Computed values

compound, symmetry, case, method, remark, result, experiment
Heusler MnCo2Ti, -, -, revTPSS, doubtful: it includes the strain energy of another functional's geometry, heat of formation -0.31 eV/atom, -
HfBeB, P-6m2, -, r2SCAN, -, bare Drude plasma energy 6.02 eV; minimum unscreened plasma energy over polarizations 5.72 eV; Q_LSP (−ε′/ε″) at 633 nm 0.51; solar absorptance α_s (opaque) 42 %; daylight transmittance of a 10 nm film 43 %, -
Al2SbP(110) surface, I-42d, "Al-terminated, with SbP beneath, from the bulk band edges", r2SCAN+rVV10, -, E_vac − E_CBM 3.95 eV, -
TiWF6, P-1, -, r2SCAN+U, the magnetic order is undecided, net magnetic moment μ 0.00 μB per atom, -
diamond (C), -, point defect Si_{C}, HSE06, -, total spin moment for q = 0 0 μ_B, -
NbRh2Pd, P4/mmm, -, r2SCAN, -, DOS at E_F 0.83 per eV per atom, -
CaTe (100) (Fm-3m)/CdSe (10-10) (P6_3mc) junction, -, -, r2SCAN+rVV10 with HSE06 band edges, -, VBM of CaTe relative to CdSe 0.423 eV; CBM of CaTe relative to CdSe 0.990 eV, -
PbSbO2Cl, Cmcm, free holes, HSE06+SOC, -, thermopower S with 1e+18 carriers/cm³ at 600 K 670 μV/K; thermopower S with 1e+19 carriers/cm³ at 600 K 472 μV/K; thermopower S with 1e+20 carriers/cm³ at 600 K 275 μV/K; thermopower S with 1e+21 carriers/cm³ at 600 K 102 μV/K, -
amorphous Ti0.8Ta0.2O2.1 on GaN, -, -, dielectric-dependent PBE0, a learned potential made the glass, theoretical forbidden gap width of the dielectric 4.87 eV, -
ScGeSbO6, P4_2nm, point defect W_{Sb}, r2SCAN with HSE06 band edges, -, emission FWHM at room temperature for hole capture in charge state 0 0.72 eV, -
CrVTe4, C2/m, -, r2SCAN+rVV10, -, absolute value of the nuclear quadrupole coupling constant of vanadium 4.94 MHz; highest zero-field quadrupole resonance frequency of the V nuclei 0.989 MHz, -
Na3TlPa2Te6, C2/m, -, r2SCAN+rVV10 shifted to the HSE06 gap, -, zero-frequency electronic refractive index 2.68; optical permittivity ε_opt 7.17; index of refraction n for 589 nm light 2.99; double refraction at long wavelengths 0.270; double refraction for 589 nm light 0.452; direct-transition absorption onset at α = 1 × 10⁴ cm⁻¹ 1.61 eV, -
ScHfFeCo, P4mm, -, r2SCAN, -, heat of formation -0.20 eV/atom, -
CaMgAg4Ga2, R-3m, -, r2SCAN, -, bare Drude plasma energy 6.34 eV; minimum unscreened plasma energy over polarizations 5.49 eV; lowest-energy plasmon 10.80 eV; Q_LSP (−ε′/ε″) at 633 nm 0.96; solar absorptance α_s (opaque) 28 %; daylight transmittance of a 10 nm film 33 %, -
Pb5Cu2(CO3)(SO4)3(OH)6, Pmn21, -, r2SCAN+rVV10, -, net magnetic moment μ 0.00 μB per atom, -
Ca6BiO8, Fm-3m, -, r2SCAN, -, shear modulus G 64.0 GPa; Young's modulus E 158 GPa; Poisson's ratio 0.24; ρ 4.29 g/cm3; bulk modulus −V(∂P/∂V) 99.8 GPa; elastic anisotropy index Aᵁ 0.00, -
Y3CO2, Immm, -, r2SCAN, -, elastic tensor component C11 293 GPa; elastic tensor component C12 67.3 GPa; elastic tensor component C13 86.5 GPa; elastic tensor component C22 327 GPa; elastic tensor component C23 66.3 GPa; elastic tensor component C33 272 GPa, -
Bi3GaO6, Cmc21, electrons, r2SCAN+SOC, -, largest ratio of power factor to scattering time at room temperature 5.7 ×10¹⁰ W/(m K² s); largest ratio of power factor to scattering time at 600 K 12 ×10¹⁰ W/(m K² s); largest ratio of power factor to scattering time at 900 K 17 ×10¹⁰ W/(m K² s), -
FeNi, Pmma, -, r2SCAN, -, "relative change in magnetic moment per unit volumetric strain, (dM/M)/(dV/V) 0.51; bulk modulus −V(∂P/∂V) 190 GPa", -
Rb2CdF6, Fm-3m, -, HSE06, "doubtful: the run may have ended in a false, metastable or unconverged electronic or spin state", frequency of the lowest Γ-point optical mode (negative values denote imaginary frequencies) -273.8 cm^-1, -
CaPdCu4, P-6m2, -, r2SCAN, -, net magnetic moment μ 0.00 μB per atom, -
Sn3AsTeSe, P2_1/m, 119Sn Mössbauer spectroscopy, r2SCAN+rVV10, -, average isomer shift relative to CaSnO3 or SnO2 3.22 mm/s, -
K2RaNb2O7, I4/mmm, -, HSE06, -, theoretical band gap E_g 2.69 eV, -
Cu6MgS6, R-3m, -, r2SCAN, -, 3d-projected electron count per Cu site in the occupied bands 9.7; centre of gravity of the occupied Cu 3d states with respect to the Fermi energy -2.26 eV; 3p-projected electron count per S site in the occupied bands 4.9; centre of gravity of the occupied S 3p states with respect to the Fermi energy -4.12 eV, -
Cu6SnTeS8, F-43m, -, r2SCAN, -, "near-Fermi-level density of states (DOS, window half-width ≈ 0.4 eV) 0.559 states/eV per atom", -
Rb4MoF10, Cm, -, r2SCAN, -, nearest-neighbour bond length d(Mo–F) 1.90 Å; nearest-neighbour bond length d(Rb–F) 2.60 Å, -
anti-NiAs-type NbN, -, uniaxially strained by +1.5% along [11-20], optPBE-vdW, -, volume per atom 10.9 Å³/atom, unstrained NbN (P63/mmc): volume = 10.55 Å³/atom (diffraction)
MoRu6Co3, P3m1, "biaxial ε_∥ = +2%, (10-10) plane", r2SCAN, -, lattice parameter c 21.34 Å; ρ 10.90 g/cm3; average nearest-neighbor distance 2.590 Å; shortest Ru nearest-neighbour distance 2.592 Å; distance from Ru to its farthest first-shell neighbor 2.739 Å; out-of-plane strain ε_⊥ for the (10-10) orientation -1.483 %, -
B19 MoIr, -, "biaxial ε_∥ = -2%, (001) plane", HSE06, -, "near-Fermi-level density of states (DOS, window half-width ≈ 0.2 eV) 0.556 states/eV per atom; average electron speed at the Fermi level 6.496 10⁵ m/s; elastic strain energy 28.71 meV/atom; direction-averaged in-plane stress σ_ip (positive for tension) -16.20 GPa", -
LaZn2GaAl, Imm2, -, PET-OMat-S (machine-learned potential), -, frequency of the lowest Γ-point optical mode (negative values denote imaginary frequencies) 73.71 cm^-1, -
Rb2ScGaI6, R-3, -, r2SCAN+rVV10, -, average atomic basin volume of rubidium from Bader analysis 32.4 Å³; average atomic basin volume of scandium from Bader analysis 11.4 Å³; average atomic basin volume of gallium from Bader analysis 22.8 Å³; average atomic basin volume of iodine from Bader analysis 52.3 Å³, -
Pu4BiP3, Pm-3m, -, rVV10, -, heat of formation -0.96 eV/atom, -